YbC6 (stage-1 graphite intercalation compound, A-alpha-A-beta stacking, P63/mmc, 14 atoms per cell) | lab-measured | unit-cell volume 147.7 Å³, or 10.55 Å³ per atom
Bi2TeSe2 (alloy, R-3m, hexagonal axes, Z = 3, powder XRD) | lab-measured | unit-cell volume 454.9 Å³, or 30.33 Å³ per atom